First-principles data

Calculations on Y2Au2Te (P-6m2) with DFT-r2SCAN (remark: without LO-TO splitting) yield a highest-frequency Γ mode without LO–TO splitting of 172 cm^-1. Calculations on RbVBr3 (P-3c1) with r²SCAN+U+rVV10 (remark: has imaginary modes; without LO-TO splitting) yield a highest-frequency Γ mode without LO–TO splitting of 257 cm^-1. With DFT-PBEsol, we obtain for CoPTe (Pmn2₁) (remark: without LO-TO splitting) a highest-frequency Γ mode without LO–TO splitting of 375 cm^-1. With DFT-r2SCAN, we obtain for Sr2MgIrO6 (Fm-3m) (remark: has imaginary modes; without LO-TO splitting) a highest-frequency Γ mode without LO–TO splitting of 811 cm^-1. With r²SCAN+rVV10, we obtain for BaAuTeF (P4/nmm) (remark: has imaginary modes; without LO-TO splitting) a highest-frequency Γ mode without LO–TO splitting of 237 cm^-1. With WC, we obtain for CaIn₃ (Pm3̄m) (remark: without LO-TO splitting) a highest-frequency Γ mode without LO–TO splitting of 182 cm^-1. Calculations on Lu2S (P4/nmm) with MACE-MPA-0 (machine-learned potential) (remark: without LO-TO splitting) yield a highest-frequency Γ mode without LO–TO splitting of 270 cm^-1. With Stillinger-Weber (force field), we obtain for Hg₃S₂Te₂Zn (Pmm2) ((001) biaxial strain, ε∥ = +2.4%, ε⊥ = 0) (remark: without LO-TO splitting) a highest-frequency Γ mode without LO–TO splitting of 389 cm^-1. With DFT-PBEsol, we obtain for In₂Pd (I4/mcm) (-0.8% biaxial strain parallel to (100)) (remark: without LO-TO splitting) a highest-frequency Γ mode without LO–TO splitting of 215 cm^-1. With PET-OMat-S+D3(BJ) (machine-learned potential), we obtain for MgCd2Zn5S8 (P3m1) (remark: without LO-TO splitting) a highest-frequency Γ mode without LO–TO splitting of 394 cm^-1. Calculations on AsIn with PBEsol, harmonic, on the crystal relaxed again in that (remark: without LO-TO splitting) yield a highest-frequency Γ mode without LO–TO splitting of 209 cm^-1. Experimentally, it has a highest zone-centre phonon of 215 cm⁻¹ (polycrystal, far-infrared reflectivity). With r²SCAN+rVV10, we obtain for CsHNaP (P3m1) (remark: without LO-TO splitting) a highest-frequency Γ mode without LO–TO splitting of 2235 cm^-1. Calculations on O₉Sr₃W₂ (C2/c) with DFT-r2SCAN (remark: without LO-TO splitting) yield a highest-frequency Γ mode without LO–TO splitting of 895 cm^-1. Calculations on CrMnNb₂ (Fm3̄m) (+2% strain along [001], no Poisson relaxation) with PET-OMat-S (machine-learned potential) (remark: without LO-TO splitting) yield a highest-frequency Γ mode without LO–TO splitting of 245 cm^-1. With DFT-r2SCAN, we obtain for BO₉Tb₃W (P6₃) (remark: without LO-TO splitting) a highest-frequency Γ mode without LO–TO splitting of 1341 cm^-1. With DFT-PBEsol, we obtain for HfLiRhSn (F4̄3m) (remark: without LO-TO splitting) a highest-frequency Γ mode without LO–TO splitting of 397 cm^-1. Calculations on anti-K2NiF4-type OSb₂Sr₄ with DFT-r2SCAN (remark: without LO-TO splitting) yield a highest-frequency Γ mode without LO–TO splitting of 303 cm^-1. With DFT-PBEsol, we obtain for MgO₂Zn (P4̄m2) (at 4.5 gigapascals) (remark: without LO-TO splitting) a highest-frequency Γ mode without LO–TO splitting of 570 cm^-1. Calculations on Ti6CN5 (P-31m) with DFT-PBEsol (remark: without LO-TO splitting) yield a highest-frequency Γ mode without LO–TO splitting of 735 cm^-1. With DFT-r2SCAN, we obtain for Ag₃I₄Li (I4̄2m) (+1% biaxial strain parallel to (001)) (remark: without LO-TO splitting) a highest-frequency Γ mode without LO–TO splitting of 267 cm^-1. With PET-OMAD-S (machine-learned potential), we obtain for Pb₇Sn₃ (C2/m) (+2% biaxial strain parallel to (001)) (remark: without LO-TO splitting) a highest-frequency Γ mode without LO–TO splitting of 76 cm^-1. With PET-OMat-S (machine-learned potential), we obtain for Rb2BaCd2Se4 (C2/m) (remark: without LO-TO splitting) a highest-frequency Γ mode without LO–TO splitting of 188 cm^-1. With PET-OMAD-S (machine-learned potential), we obtain for Cd₃Hg₂S₃Te₂ (I4̄m2) (remark: without LO-TO splitting) a highest-frequency Γ mode without LO–TO splitting of 259 cm^-1. With DFT-PBEsol, we obtain for AlCo₃Rh₃Ta (Amm2) (remark: without LO-TO splitting) a highest-frequency Γ mode without LO–TO splitting of 323 cm^-1. Calculations on CaZnC2O6 (R-3) with DFT-PBEsol (remark: without LO-TO splitting) yield a highest-frequency Γ mode without LO–TO splitting of 1410 cm^-1. Calculations on Ge₂In₄MgN₈Zn (P4̄) with r²SCANh (remark: without LO-TO splitting) yield a highest-frequency Γ mode without LO–TO splitting of 734 cm^-1. With DFT-PBEsol, we obtain for BrLaTe (P4/nmm) (remark: without LO-TO splitting) a highest-frequency Γ mode without LO–TO splitting of 172 cm^-1. With DFT-HSE06, we obtain for Cr₂O₃ (R3̄c) (remark: without LO-TO splitting) a highest-frequency Γ mode without LO–TO splitting of 700 cm^-1. Calculations on HfSn2Se5Te (Cm) (on the lattice of HfPt2Se5Te) with r²SCAN+rVV10 (remark: without LO-TO splitting) yield a highest-frequency Γ mode without LO–TO splitting of 254 cm^-1. With DFT-r2SCAN, we obtain for Al₃GaMo₄Zr₄ (Amm2) ((001) biaxial strain, ε∥ = +2.4%, ε⊥ = 0) (remark: without LO-TO splitting) a highest-frequency Γ mode without LO–TO splitting of 341 cm^-1. Calculations on Cu₆La₆O₁₇ (C2/m) with DFT-r2SCAN (remark: has imaginary modes; without LO-TO splitting) yield a highest-frequency Γ mode without LO–TO splitting of 681 cm^-1. Calculations on MgMn₂Se₃ (Immm) with DFT-r2SCAN (remark: without LO-TO splitting) yield a highest-frequency Γ mode without LO–TO splitting of 224 cm^-1.